Computed values

1. GeSi3 (space group Pmn21): PBEsol (remark: without LO-TO splitting) highest-frequency Γ mode without LO–TO splitting 494 cm⁻¹ [experiment: Si0.75Ge0.25 (diamond-type random alloy, Fd-3m): highest zone-centre phonon = 502 cm⁻¹ (film, 300 K, Raman scattering)]
2. GaNi5As (space group #123): SevenNet-0 (machine-learned potential) (remark: without LO-TO splitting) highest-frequency Γ mode without LO–TO splitting 265 cm⁻¹
3. cobalt triantimonide (space group #204): r2SCAN (remark: without LO-TO splitting) highest-frequency Γ mode without LO–TO splitting 268 cm⁻¹ [experiment: highest zone-centre phonon = 275 cm⁻¹ (infrared reflectivity)]
4. Sn2NaCl5 (space group #58): r²SCAN+rVV10 (remark: without LO-TO splitting) highest-frequency Γ mode without LO–TO splitting 266 cm⁻¹
5. Y2NiAg (space group Amm2): PBEsol (remark: without LO-TO splitting) highest-frequency Γ mode without LO–TO splitting 188 cm⁻¹
6. In3Ga2P4Sb (space group R3m), +1.6% biaxial strain in the (0001) plane, other dimensions held: r2SCAN (remark: without LO-TO splitting) highest-frequency Γ mode without LO–TO splitting 350 cm⁻¹
7. TlSbP2Se6 (space group #4): r²SCAN+rVV10 (remark: without LO-TO splitting) highest-frequency Γ mode without LO–TO splitting 507 cm⁻¹
8. chalcopyrite zinc tin nitride, under an applied pressure of 7.5 GPa: r2SCAN (remark: without LO-TO splitting) highest-frequency Γ mode without LO–TO splitting 696 cm⁻¹
9. rock salt indium nitride (space group #225), -2.4% (001) biaxial strain, out-of-plane dimension fixed: GFN1-xTB (tight binding) (remark: without LO-TO splitting) highest-frequency Γ mode without LO–TO splitting 300 cm⁻¹ [experiment: InN (F-43m): highest zone-centre phonon = 457 cm⁻¹ (film, Raman scattering)]
10. Li4NCl (space group #166): PBEsol (remark: without LO-TO splitting) highest-frequency Γ mode without LO–TO splitting 618 cm⁻¹
11. mullite-type Ga4Bi2O9: r²SCANh (remark: without LO-TO splitting) highest-frequency Γ mode without LO–TO splitting 879 cm⁻¹ [experiment: highest zone-centre phonon = 851 cm⁻¹ (powder, FTIR absorption peak)]
12. PbCdP2 (space group #122): PET-OMat-S (machine-learned potential) (remark: without LO-TO splitting) highest-frequency Γ mode without LO–TO splitting 289 cm⁻¹